First-principles data

formula & space group & case & lab value & method & remark & result \\
\hline
Cs2ZrSb2 & Ibam & - & - & r²SCAN+rVV10 & - & average volume per atom 46.7 Å³/atom \\
Mg$_{7}$S$_{3}$Te$_{4}$ & Imm2 & - & - & r²SCAN & - & theoretical band-gap energy 2.33 eV \\
GdTi$_{0.375}$Sc$_{0.625}$O$_{3}$ & Pnma & configurationally random alloy & - & r²SCAN+U & - & average Ti–O nearest-neighbor distance 2.06 Å; average Sc–O nearest-neighbor distance 2.10 Å \\
Bi$_{3}$In$_{5}$S$_{12}$ & C2/m & (100) face, outermost layer S, subsurface S and In, from the bulk band edges & - & r²SCAN & - & E$_{vac}$ − E$_{CBM}$ 4.86 eV \\
ordered Hf$_{0.875}$Zr$_{0.125}$O$_{2}$ & I$\bar{4}$m2 & - & - & r²SCAN & - & compression modulus 200 GPa \\
ordered Ba$_{0.875}$Ca$_{0.125}$O & P$\bar{6}$m2 & - & - & r²SCAN & - & ρ$_{calc}$ 5.943 g cm⁻³; average nearest-neighbour interatomic distance 2.659 Å; unit-cell parameter a 7.475 Å; c 6.521 Å; average distance from Ba to its 6 nearest neighbors 2.720 Å; average distance from Ca to its 6 nearest neighbors 2.605 Å \\
cubic CoSi$_{2}$(110) grown on orthorhombic SrTa$_{2}$O$_{6}$(001) & - & - & - & r²SCAN+rVV10 & - & minimum interfacial distance 1.69 Å; interfacial dipole shift 1.50 eV \\
MoSiGe & P3$_{2}$12 & under biaxial strain of +0.75% in the (0001) plane & - & PET-MAD-S 1.6 (machine-learned potential) & - & lowest zone-center optical phonon frequency (negative if imaginary) 150.1 cm^-1 \\
Cr$_{7}$Co & P4/mmm & middle pair & - & PBEsol & doubtful: the cells may be in different spin or electronic states, so their differences needn't come from the stated change & energy of the pair relative to the two isolated defects -0.140 eV \\
Mn$_{2}$Co$_{5}$Pt & P4mm & - & - & PBEsol & - & unit-cell parameter a 2.728 Å; c 12.51 Å; ρ$_{calc}$ 10.70 g cm⁻³; average nearest-neighbour interatomic distance 2.443 Å; min. Mn–1NN distance 2.424 Å; maximum first-shell bond length around manganese 3.000 Å \\
PdIrTe$_{3}$ & Cmc2$_{1}$ & - & - & r²SCAN & - & mean Bader charge on palladium atoms -0.14 e; mean Bader charge on iridium atoms -0.40 e; mean Bader charge on tellurium atoms 0.18 e \\
Y$_{2}$Al$_{2}$Sn$_{3}$ & C2/m & - & - & r²SCAN, quasi-harmonic to first order & - & r²SCAN orientation-averaged coefficient of linear thermal expansion at 300 K 11.68 ppm/°C; average linear thermal expansion coefficient from 300 to 1000 K calculated with r2SCAN 12.0 ppm/°C; thermodynamic Gruneisen parameter γ$_{th}$ at T = 300 K from the r2SCAN meta-GGA 1.76; thermal pressure coefficient αK_T at 300 K calculated with r²SCAN 2.76 MPa/K \\
LaCuGa5 & P4/mmm & - & - & r²SCAN & - & resistivity–mean free path product along the worst axis 14.9 ×10⁻¹⁶ Ω m² \\
TaNb$_{2}$Se$_{6}$ & C2/m & - & - & HSE06 & - & theoretical band-gap energy 0.00 eV \\
Ba2TiIrO6 & Fm-3m & - & - & r²SCAN & - & J$_{s}$ 0.091 T; spin polarization P at the Fermi energy -97 % \\
B19 TiPd & - & under biaxial strain of +1.2% in the (100) plane & unstrained TiPd (Pm-3m): volume 16.08 Å³/atom (diffraction) & r²SCAN & - & average volume per atom 15.6 Å³/atom \\